Calculated properties

Q: What does r2SCAN+D3 give for D03 triiron aluminide?
A: The formation energy is -0.15 eV/atom.
When it is measured, the formation enthalpy is -78 kJ/mol (assessed experimental data).

Q: What does r2SCAN+rVV10 shifted to the HSE06 gap give for RbGe2SiP3 in Pmc21, No. 26?
A: The refractive index at 589 nm (along a) is 3.31, the refractive index at 589 nm (along b) is 2.91 and the refractive index at 589 nm (along c) is 3.24.

Task: estimate the DFT (r2SCAN) result for CoCr2Se4 in C2/m.
Answer: gap slope with pressure -38.0 meV/GPa, calculated gap slope with log volume 2.53 eV, calculated least direct gap slope with log volume 2.20 eV, log moment slope with log volume 0.41 and hydrostatic bulk modulus 66.7 GPa

Q: What does hybrid DFT (HSE06) give for H_i in Bi2ZnZrO6 in R3, No. 146?
A: The transition level above valence band (+1/-1) is 3.16 eV and the transition level below conduction band (+1/-1) is 1.10 eV.

Q: What does r2SCAN+U give for SrCoAs2O7 in P21/c, No. 14 (at T = 300 K)?
A: The frequency below which heat is carried (50%) is 49 cm-1 and the frequency below which heat is carried (90%) is 126 cm-1.

Q: What does DFT (r2SCAN) give for Fe6PdPt in Cmmm, No. 65?
A: The net magnetic moment is 2.30 μB/atom.

Q: What does hybrid DFT (HSE06) give for CaMoO3 in P21/c?
A: The calculated band gap is 1.38 eV.

Task: estimate the hybrid DFT (HSE06) result for MoPd4 in R-3m, No. 166.
Answer: calculated band gap 0.00 eV

Task: estimate the r2SCAN with HSE06 band edges result for Li_Zn in HgZn2S3 in Fdd2, No. 43 (crystallographic site 8a located at 0, 0, 0.5).
Answer: transition level above valence band (+1/0) 0.03 eV, transition level below conduction band (+1/0) 2.08 eV, transition level above valence band (0/-1) 0.06 eV and transition level below conduction band (0/-1) 2.05 eV

Q: What does hybrid DFT (HSE06) give for Se on P's site in BaP4Te2 in Pnma (site 4c at 0.1 0.25 0.67)?
A: The transition level above valence band (+1/-1) is 1.04 eV and the transition level below conduction band (+1/-1) is 0.67 eV.

Task: estimate the DFT (r2SCAN) result for LaY2Si4 in Immm, No. 71.
Answer: reflectance (450 nm) 39 %, reflectance (550 nm) 48 %, reflectance (633 nm) 52 % and reflectance (650 nm) 53 %

Task: estimate the r2SCAN+rVV10 shifted to the HSE06 gap result for RaAsH in R3m, No. 160.
Answer: refractive index at 589 nm (across c) 3.01 and refractive index at 589 nm (along c) 2.72

Task: estimate the r2SCAN+rVV10 with HSE06 band edges result for F_Se in ordered BaSe0.8S0.2 in Immm, No. 71 (4j site at (0.5, 0, 0.3), most favorable growth conditions for the defect).
Answer: formation energy with Fermi level in mid gap -0.42 eV

Q: What does hybrid DFT (HSE06) give for Li2B2O4(OH)4 in P21/c, No. 14?
A: The calculated least direct gap is 6.09 eV and the calculated band gap with spin-orbit coupling is 6.09 eV.

Q: What does r2SCAN+rVV10 give for C40H34N4 in P-1, No. 2?
A: The mean Bader charge (C) is 0.06 e, the mean Bader charge (H) is 0.08 e and the mean Bader charge (N) is -1.28 e.

Task: estimate the r2SCAN with HSE06 band edges result for interstitial Cl in anatase TiO2 in I41/amd (remark: further charges may be stable).
Answer: zero phonon line (hole capture at charge -1) 2.10 eV, relaxation energy (hole capture at charge -1) 1.18 eV, mean phonon energy (hole capture at charge -1) 44 meV, lower bound on the Huang Rhys factor (hole capture at charge -1) 26.9, classical barrier to nonradiative capture (hole capture at charge -1) 0.18 eV and emission peak if radiative (hole capture at charge -1) 0.92 eV

Task: estimate the r2SCAN+rVV10 result for CsLiPbS2 in C2/m.
Answer: formation energy -1.12 eV/atom

Task: estimate the r2SCAN+U+rVV10 result for LuWO4 in P-1, No. 2.
Answer: net magnetic moment 0.00 μB/atom

Task: estimate the DFT (r2SCAN) result for C16H14N2S3 in P-1.
Answer: r2SCAN gap without the coupling 3.52 eV

Q: What does DFT (r2SCAN) give for Y8NiAg2 in C2/m?
A: The log moment slope with log volume is 0.51 and the hydrostatic bulk modulus is 52.7 GPa.

Q: What does r2SCAN+rVV10 give for Sr2Pd4InBi3 in P-4m2, No. 115?
A: The wavelength (dip in reflectance) is 460 nm and the reflectance (dip in reflectance) is 28 %.

Task: estimate the hybrid DFT (HSE06) result for MnFe3(PO4)4 in Pm, No. 6.
Answer: sizes of the largest moments within atomic spheres (Fe) 4.03 μB and sizes of the largest moments within atomic spheres (Mn) 3.28 μB

Task: estimate the DFT (r2SCAN) result for EuRh2P2 in I4/mmm.
Answer: unscreened plasma energy of free electrons 2.84 eV, least unscreened plasma energy over polarisations 2.34 eV, lowest plasmon 16.92 eV, plasmonic quality −ε1/ε2 at 633 nm 0.04, sunlight absorbed by an opaque piece 45 % and daylight through a 10 nm film 31 %

Q: What does DFT (r2SCAN) give for the (10-10) surface of PtAg2 in P-3m1, No. 164?
A: The surface energy is 1.27 J/m2.

Task: estimate the DFT (r2SCAN) result for Sc8GeTe4Se3 in R-3m, No. 166.
Answer: plasma frequency 3.01 eV, rms Fermi velocity 3.90 ×10⁵ m/s, resistivity times mean free path 22.8 ×10⁻¹⁶ Ω m², lowest plasma frequency 2.19 eV, highest plasma frequency 3.34 eV and resistivity times mean free path along best axis 18.7 ×10⁻¹⁶ Ω m²

Q: What does DFT-PBEsol give for tetragonal zirconium oxysulfide in P4/nmm, No. 129 (compare: structure)?
A: The volume in PBEsol is 13.42 Å³ per atom and the formation energy in PBEsol is -2.617 eV per atom.
As measured, ZrOS (P213) has a volume of 15.40 Å³/atom (diffraction).

Task: estimate the DFT (r2SCAN) result for palladium monogermanide/4H-SiC(0001).
Answer: interface energy 1.60 J/m²

Task: estimate the r2SCAN, harmonic result for Ba3Ga2Ge4 in P31m.
Answer: lowest optical phonon at Γ (negative if imaginary) by r2SCAN 62 cm⁻¹, highest phonon at Γ without the LO shift by r2SCAN 228 cm⁻¹, lowest phonon among the waves that double the cell (negative if imaginary) by r2SCAN 37 cm⁻¹, most imaginary phonon (negative, or 0 if there is none) by r2SCAN 0 cm⁻¹, top of the phonon spectrum by r2SCAN 231 cm⁻¹ and mean phonon frequency by r2SCAN 118 cm⁻¹

Task: estimate the r2SCAN with HSE06 band edges result for FeCo2Si/4H-SiC(0001) (remark: this method failed its lab check).
Answer: electron barrier 1.07 eV and hole barrier 2.06 eV

Q: What does DFT (r2SCAN) give for BaNbO(IO3)5 in Cc, No. 9?
A: The elastic constant (C44) is 24.3 GPa, the elastic constant (C55) is 15.7 GPa, the elastic constant (C66) is 21.8 GPa, the elastic constant (C15) is -1.2 GPa, the elastic constant (C25) is -0.7 GPa and the elastic constant (C35) is 4.9 GPa.

Task: estimate the DFT (r2SCAN) result for Ta3Be2B4 in C2/m, No. 12.
Answer: unscreened plasma energy of free electrons 5.95 eV, least unscreened plasma energy over polarisations 5.78 eV, lowest plasmon 23.32 eV, sunlight absorbed by an opaque piece 43 %, daylight through a 10 nm film 21 % and width of hyperbolic range 0.00 eV

Q: What does DFT (r2SCAN) give for NbRu5Si4 in P4/mmm, No. 123?
A: The reflectance (450 nm) is 45 %, the reflectance (550 nm) is 45 %, the reflectance (633 nm) is 42 % and the reflectance (650 nm) is 41 %.